* GdOH [R-3m], -1.5% biaxial strain in the (0001) plane: PBEsol lattice constant a 3.739 Å, lattice constant c 18.89 Å, density 7.592 g/cm³, mean distance to the nearest neighbour 2.267 Å, shortest distance from O to its first shell of neighbours 2.236 Å, longest distance from O to its first shell of neighbours 2.359 Å
* Ti-Mo compound Ti₇Mo₆ [R-3m]: r²SCAN lattice constant a 5.147 Å, lattice constant c 28.41 Å, density 6.961 g/cm³, mean distance to the nearest neighbour 2.663 Å, shortest distance from Ti to its first shell of neighbours 2.396 Å, longest distance from Ti to its first shell of neighbours 3.215 Å
* In₂Al₂BP₅ [Cm], under biaxial strain of -2.4% in the (010) plane: HSE06 lattice constant a 12.32 Å, lattice constant b 3.881 Å, lattice constant c 9.279 Å, density 3.811 g/cm³, mean distance to the nearest neighbour 2.228 Å, shortest distance from B to its first shell of neighbours 1.949 Å
* TiFe [Pm-3m]: r²SCAN lattice constant a 2.941 Å [lab value: a = 2.976 Å (bcc)]
* CsCl-type YAg: B3LYP lattice constant a 3.681 Å [lab value: a = 3.619 Å (300 K)]
* Ni-Ti-Al compound Ni₂TiAl [Fm-3m]: AM05 lattice constant a 5.825 Å [lab value: a = 5.87 Å (Cu2AlMn type (L21))]
* BiPO4 [Cmcm]: r²SCAN lattice constant a 6.994 Å, lattice constant b 6.399 Å, lattice constant c 7.202 Å, density 6.264 g/cm³, mean distance to the nearest neighbour 1.681 Å, shortest distance from O to its first shell of neighbours 1.532 Å [lab value: BiPO4 (P21/m): density = 6.323 g/cm³]
* Nb-Cr compound NbCr [Pm-3m]: r²SCAN lattice constant a 3.086 Å
* Mo2ReSnS8 [Pmm2], Pmm2 order with 0% unlike pairs: r²SCAN+D3(BJ) lattice constant a 3.221 Å, lattice constant b 12.18 Å, lattice constant c 5.809 Å, density 5.491 g/cm³, mean distance to the nearest neighbour 2.412 Å
* CdZnTe₂ (cadmium zinc telluride) [Pmm2], under biaxial strain of -1% in the (001) plane: HSE06 lattice constant a 4.434 Å, lattice constant b 4.434 Å, lattice constant c 19.41 Å, density 5.653 g/cm³, mean distance to the nearest neighbour 2.721 Å, shortest distance from Te to its first shell of neighbours 2.673 Å
* CdIn₂SiN₄ [I-42m], pressure: 10 GPa: HSE06 lattice constant a 4.833 Å, lattice constant c 8.767 Å, density 6.912 g/cm³, mean distance to the nearest neighbour 1.888 Å, shortest distance from N to its first shell of neighbours 1.732 Å, longest distance from N to its first shell of neighbours 1.732 Å
* Ti-Ir-Cu-In compound TiIrCuIn [F-43m], under biaxial strain of -0.8% in the (111) plane: r²SCAN lattice constant a 6.274 Å, density 11.26 g/cm³, mean distance to the nearest neighbour 2.702 Å, shortest distance from Cu to its first shell of neighbours 2.704 Å, longest distance from Cu to its first shell of neighbours 2.754 Å, strain normal to the (111) plane 0.868 %